Calculated properties

As measured, GeO2 (P42/mnm) has a volume of 9.21 Å³/atom (diffraction). rutile GeO2 in P42/mnm was studied in r2SCAN+rVV10, where its volume per atom equals 9 A^3/atom.
ordered Sn$_{0.5}$Ge$_{2.5}$N$_{4}$ in Pm was studied in PET-OMAD-S+D3(BJ) (machine-learned potential), where its volume per atom equals 13 A^3/atom.
HfCr$_{2}$ in Fd$\bar{3}$m was studied in SG4, where its volume per atom equals 14 A^3/atom.
In the lab, Sr2TiO4 (I4/mmm) shows a volume of 13.58 Å³/atom (diffraction). Within r2SCAN+D4, Ruddlesden-Popper Sr2TiO4 in I4/mmm is found to have a volume per atom of 14 A^3/atom.
Within r²SCAN, La4TcSi5O18 in P1 is found to have a volume per atom of 14 A^3/atom.
Experiment gives CaWO4 (I41/a) a volume of 13.04 Å³/atom (298 K, diffraction). Within AM05, CaWO4 in P2/c is found to have a volume per atom of 13 A^3/atom.
Measurements on Ni3Fe (Pm-3m) find a volume of 11.14 Å³/atom (diffraction). awaruite (Ni$_{3}$Fe) was studied in r2SCAN-L, where its volume per atom equals 11 A^3/atom.
Within r²SCAN, Hf$_{4}$ZrC$_{4}$ in C2/m is found to have a volume per atom of 14 A^3/atom.
Zr$_{2}$Ru$_{5}$SnSi$_{2}$ in P4/mbm was studied in r²SCAN, where its volume per atom equals 16 A^3/atom.
Within r²SCAN, Ti$_{5}$MoN$_{6}$ in C2/m is found to have a volume per atom of 10 A^3/atom.
ZnHg$_{2}$S$_{2}$Se in Cmc2$_{1}$ was studied in HSE, where its volume per atom equals 25 A^3/atom.
Zn$_{2}$Cu in P4/nmm was studied in PET-OMat-S (machine-learned potential), where its volume per atom equals 14 A^3/atom.
Within r²SCAN, YbPdP in I4$_{1}$md is found to have a volume per atom of 19 A^3/atom.
LiBC$_{7}$ in Pnma was studied in r²SCAN, where its volume per atom equals 9 A^3/atom.
Rb$_{2}$MnP$_{4}$O$_{12}$ in P2$_{1}$/c was studied in r2SCAN+U, where its volume per atom equals 15 A^3/atom.
Within r2SCAN+rVV10, ordered BaTe$_{0.25}$Se$_{0.75}$ in Pmmm is found to have a volume per atom of 38 A^3/atom.
Within r²SCAN, NaInO$_{2}$ in R$\bar{3}$m is found to have a volume per atom of 12 A^3/atom.
When La2NiRuO6 (P21/c) is measured, the volume is 12.28 Å³/atom (diffraction). Within r2SCAN+U, La2NiRuO6 in R-3 is found to have a volume per atom of 12 A^3/atom.
Measurements on NiP2 (C2/c) find a volume of 14.59 Å³/atom (diffraction). NiP$_{2}$ in Pbca was studied in r²SCAN, where its volume per atom equals 14 A^3/atom.
ordered SrSe$_{0.5}$Te$_{0.5}$ in P4/nmm was studied in r²SCAN, where its volume per atom equals 40 A^3/atom.
MgCdSSe in P3m1 (-1% biaxial strain in the (0001) plane) was studied in r²SCAN, where its volume per atom equals 25 A^3/atom.
Within r²SCAN, Sr$_{3}$Ru$_{4}$O$_{12}$ in I4/mmm is found to have a volume per atom of 12 A^3/atom.
Within r²SCAN, Eu$_{2}$CuGe$_{4}$O$_{12}$ in P$\bar{1}$ is found to have a volume per atom of 14 A^3/atom.
Sc$_{2}$VC$_{2}$N in P6$_{3}$/mmc was studied in r²SCAN, where its volume per atom equals 11 A^3/atom.